Computed values

When Rh₈MgY₂Li (P4̄m2) is calculated with r²SCAN with the coupling to phonons, the electronic specific heat coefficient γ calculated with r2SCAN is 46.64 mJ/(mol K²).
When MnHfF8 (C2/c) is calculated with r²SCAN+rVV10, the bulk modulus K is 94 GPa.
When TaPb₂LiO₅ (P4mm) is calculated with HSE, the computed lowest direct bandgap is 3.19 eV.
We ran r²SCAN on fcc Ir (Fm3̄m) (at 8 GPa) and found that its volume is 14.0 A^3/atom. In experiments on Ir (Fm-3m) at ambient pressure, the volume is 14.15 Å³/atom (diffraction).
We ran r²SCAN+rVV10 on AcBiTe4 (P4/nmm) and found that its width of the spectral range with hyperbolic behavior is 1.92 eV, its metric chroma (C*) is 9, its L* is 79, its a* value is 1, its yellowness (b*) is 9 and its lowest of the three principal plasma energies is 0.42 eV.
When Cs2SbS2 (C2/m) is calculated with r²SCAN+rVV10, the volume is 40.4 A^3/atom.
When Li2SrSiO4 (P3121) is calculated with HSE, the computed band gap is 6.47 eV.
We ran HSE on AlSi₃C₄H (P3̄m1) and found that its computed lowest direct bandgap is 3.98 eV.
When ZnBe(SeCN)4 (I-4) is calculated with r²SCAN, the high-frequency dielectric constant ε∞ (r2SCAN) is 3.43.
When Pr5Si3O12N (P63/m) is calculated with r²SCAN, the mass density is 5.70 g/cm3 and the formation energy with respect to competing phases is 47 meV/atom.
When Li3TeI (R3m) is calculated with GGA-PBE, the mass density is 3.31 g/cm3, the formation energy with respect to competing phases is 28 meV/atom and the atomization energy per atom is 2.81 eV per atom.
We ran revPBE on ordered Sn₀.₈₇₅Si₀.₁₂₅ (P4̄3m) (remark: doubtful: it includes the strain energy of another functional's geometry) and found that its enthalpy of mixing ΔH_mix with respect to pure Fd3̄m tin and Fd3̄m silicon is 60.19 meV/atom.
We ran r²SCAN+D3(BJ) on a nanosheet of ordered InSe₀.₅S₀.₅ (two layers, parallel, S over a hollow) and found that its computed band gap is 1.62 eV.
We ran r²SCAN on Si with 25% Ge, doped with 10^19.6 cm⁻³ Al, grown at 900 °C with 10^−1 bar of hydrogen, annealed at 300 °C and found that its log₁₀ of the valence-band hole concentration in cm⁻³ is 19.60, its acceptor binding energy is 0.0268 eV and its chemical-potential supersaturation is -0.111 eV.
We ran r²SCAN on Pd₂TaLi (C2/m) and found that its computed band gap is 0.00 eV.
When Ni₂NBr (P3m1) (at 10 GPa) is calculated with GGA-PBEsol, the near-Fermi-level density of states (DOS, window half-width ≈ 0.2 eV) is 0.941 states/eV per atom.
When SrS2 (I4/mcm) is calculated with r²SCAN, the mass density is 3.49 g/cm3, the formation energy with respect to competing phases is 22 meV/atom and the atomization energy per atom is 4.19 eV per atom.
We ran PET-OMat-S (machine-learned potential) on ordered Si₀.₅Ge₀.₂₅Sn₀.₂₅ (P4̄m2) (-1.5% biaxial strain in the (001) plane) and found that its strain energy is 3.760 meV/atom and its avg. in-plane stress (+ = tension) is -1.652 GPa.
We ran GFN1-xTB (tight binding) on Ge3C (P-4m2) and found that its volume is 18.3 A^3/atom.
When Na2Sb(AsF6)F6 (P-3) is calculated with a symmetry test for piezoelectricity, the absolute c-axis piezoelectric strain coefficient d33 is 0.0 pC/N, the highest piezoelectric coupling k² for thickness-longitudinal vibration is 0.0 %, the maximum longitudinal piezoelectric strain coefficient is 0.0 pC/N, the e33,max is 0.00 C/m², the highest e31,f of a substrate-clamped film is 0.00 C/m² and the g33,max is 0 mV m/N.
We ran GGA-PBE on ZrC (P6₃/mmc) and found that its shear modulus is 107 GPa and its Young's modulus (Y) is 271 GPa. Experimentally, ZrC (Fm-3m) has a shear modulus of 162 GPa (298 K). Experimentally, ZrC (cubic, Fm-3m) has a Young's modulus of 414 GPa.
When rutile MnF₂ is calculated with r²SCAN+U, the volume is 13.2 A^3/atom. When MnF2 (P42/mnm) is measured, the volume is 13.11 Å³/atom (diffraction).
We ran GGA-PBE on In₃Pd₄Tb (Im3̄m) and found that its formation enthalpy is -0.60 eV per atom.
When HfC (Fm-3m) (on the lattice of NbC) is calculated with LDA, the elastic-constant Debye temperature TD is 618.3 K. Measurements on unstrained HfC (NaCl type, Fm-3m) find a Debye temperature of 461 K (298 K, diffraction, X-ray Debye-Waller factors).